DFT results

CdZn7Se8 (space group F-43m, #216)
functional: GW (G0W0 from r2SCAN)
quasiparticle weight at valence top: 0.78
quasiparticle weight at conduction bottom: 0.81
calculated band gap with spin-orbit coupling: 2.35 eV

zincite (ZnO), (10-10)-plane biaxial strain: -3%
functional: PBEsol
volume: 11.5 Å³/atom
measured: unstrained ZnO (P63mc): volume = 11.90 Å³/atom (298 K, diffraction)

La3Rh7Zn2 (space group R-3m, #166)
functional: r2SCAN
formation energy: -0.67 eV/atom

KNaTiGeO5 (space group Cmme, #67)
functional: derived from HSE06, and from the study of self-trapping (r2SCAN, with the carrier's self-interaction removed), with any spin-orbit correction
calculated band gap, with any spin-orbit shift, less the depth of the self-trapped electron's level: 2.77 eV

cubic PrH2 (111) on an orthorhombic TaVO5 (010) substrate
functional: r2SCAN+rVV10 with HSE06 band edges
remark: this method failed a lab check: a barrier's change between two metals on one substrate; 4f levels left out
electron barrier: 0.00 eV
hole barrier: 3.50 eV

Li8Sb2Se (space group Immm)
functional: r2SCAN
energy above hull: 37 meV/atom
cohesive energy: 2.73 eV/atom
density: 3.13 g/cm³
formation energy with spin-orbit coupling: -0.891 eV/atom

(10-11)-oriented AgSnSbTe3 surface (space group P3m1, #156)
functional: r2SCAN
remark: perhaps lowered by a distortion
surface energy: 0.24 J/m2

V3MoSi2 (space group Fmm2, #42)
functional: r2SCAN
formation energy: -0.44 eV/atom

junction between Cd0.3125Hg0.6875Te and Hg0.375Cd0.625S0.25Te0.75 on CdTe(110)
functional: HSE06 + SOC
electron barrier from the first layer into the second: 0.0610 eV
hole barrier from the first layer into the second: 0.211 eV
calculated first layer's gap: 0.107 eV
calculated second layer's gap: 0.378 eV

CaPtAuAl2 (space group I4mm)
functional: r2SCAN
remark: metallic, and in good metals electrons carry most of the heat
bulk over shear modulus: 3.61
longitudinal sound speed: 3.99 km/s
transverse sound speed: 1.79 km/s
mean sound speed: 2.02 km/s
Debye temperature: 224 K
minimum lattice thermal conductivity: 0.58 W/(m K)

C (space group P6/mmm)
functional: r2SCAN+rVV10
layer strain when freed: 0.0 %
layer spacing in the crystal: 3.55 Å
shortest contact between layers: 3.55 Å

HfNiRhZn (space group I-4m2, #119)
functional: r2SCAN
calculated band gap with spin-orbit coupling: 0.00 eV

TaFePtPd (space group I-4m2, #119), (001)-plane biaxial strain: -2%
functional: PBEsol
volume: 14.1 Å³/atom

TlAgS (space group Pnma, #62)
functional: HSE06 + SOC
undoped Seebeck coefficient (a, 600 K): -671 μV/K
undoped Seebeck coefficient (a, 900 K): -546 μV/K
undoped Seebeck coefficient (b, 600 K): -285 μV/K
undoped Seebeck coefficient (b, 900 K): -160 μV/K
undoped Seebeck coefficient (c, 900 K): 45 μV/K

(11-20)-oriented LiClO4·3H2O surface (space group P63mc, #186), half a plane of H termination above half a plane of H and O, from the bulk band edges
functional: HSE06
surface electron affinity: 0.73 eV

Ca3MgZn2N2As2 (space group Pm, #6)
functional: TASK
hole mass (harmonic mean over directions): 0.275 m_e